{"compound": "orthorhombic PdSeO3", "space_group": "Pnma", "method": "DFT-r2SCAN", "shear modulus [GPa]": 31.4, "Young's modulus [GPa]": 72.2, "Poisson ratio": 0.15, "density [g/cm³]": 5.58, "hydrostatic bulk modulus [GPa]": 29.0, "universal anisotropy index": 1.9}
{"compound": "monoclinic Sr3GaSb3", "space_group": "P21/c", "method": "r2SCAN+rVV10", "shear modulus [GPa]": 23.9, "Young's modulus [GPa]": 59.7, "Poisson ratio": 0.25, "density [g/cm³]": 4.93, "hydrostatic bulk modulus [GPa]": 39.3, "universal anisotropy index": 0.18, "measured": "shear modulus = 22.3 GPa (polycrystal, 98% dense, 300 K, ultrasonic sound velocities), density = 4.92 g/cm³ (theoretical density from unit cell), bulk modulus = 39.4 GPa (speed of sound)"}
{"compound": "Ag5H2F12", "space_group": "P21/c", "method": "DFT-r2SCAN", "shear modulus [GPa]": 18, "Young's modulus [GPa]": 48}
{"compound": "trigonal Bi2ZnO6", "space_group": "P-31m", "method": "DFT-r2SCAN", "shear modulus [GPa]": 40.3, "Young's modulus [GPa]": 109, "Poisson ratio": 0.35, "density [g/cm³]": 8.36, "hydrostatic bulk modulus [GPa]": 113, "universal anisotropy index": 1.4}
{"compound": "orthorhombic Mn3B", "space_group": "Pnma", "method": "DFT-r2SCAN", "shear modulus [GPa]": 114, "Young's modulus [GPa]": 251}
{"compound": "orthorhombic ScHfCo2Al4", "space_group": "Amm2", "method": "DFT-r2SCAN", "shear modulus [GPa]": 71.5, "Young's modulus [GPa]": 182, "Poisson ratio": 0.27, "density [g/cm³]": 6.03, "hydrostatic bulk modulus [GPa]": 131, "universal anisotropy index": 0.84}
{"compound": "orthorhombic CsMnCl3·2H2O", "space_group": "Pcca", "method": "r2SCAN+U", "shear modulus [GPa]": 8.9, "Young's modulus [GPa]": 23.1, "Poisson ratio": 0.30, "density [g/cm³]": 2.89, "hydrostatic bulk modulus [GPa]": 18.3, "universal anisotropy index": 0.93, "measured": "density = 2.84 g/cm³ (293 K, flotation)"}
{"compound": "Fe2CoRh", "space_group": "P4/mmm", "method": "DFT-r2SCAN", "shear modulus [GPa]": 91, "Young's modulus [GPa]": 237}
{"compound": "Hg2Cd", "space_group": "I4/mmm", "method": "DFT-r2SCAN", "shear modulus [GPa]": 9.3, "Young's modulus [GPa]": 25.8, "Poisson ratio": 0.39, "density [g/cm³]": 11.9, "hydrostatic bulk modulus [GPa]": 35.3, "universal anisotropy index": 3.9}
{"compound": "orthorhombic Fe2Al", "space_group": "Cmcm", "method": "DFT-r2SCAN", "shear modulus [GPa]": 52.3, "Young's modulus [GPa]": 140, "Poisson ratio": 0.34, "density [g/cm³]": 6.18, "hydrostatic bulk modulus [GPa]": 145, "universal anisotropy index": 11}
{"compound": "monoclinic Au2InTe3", "space_group": "Cc", "method": "r2SCAN+rVV10", "shear modulus [GPa]": 11.8, "Young's modulus [GPa]": 33.2, "Poisson ratio": 0.40, "density [g/cm³]": 7.83, "hydrostatic bulk modulus [GPa]": 56.5, "universal anisotropy index": 1.5}
{"compound": "half-Heusler HfNiSi", "method": "DFT-r2SCAN", "shear modulus [GPa]": 97.4, "Young's modulus [GPa]": 244, "Poisson ratio": 0.25, "density [g/cm³]": 9.26, "hydrostatic bulk modulus [GPa]": 166, "universal anisotropy index": 0.00}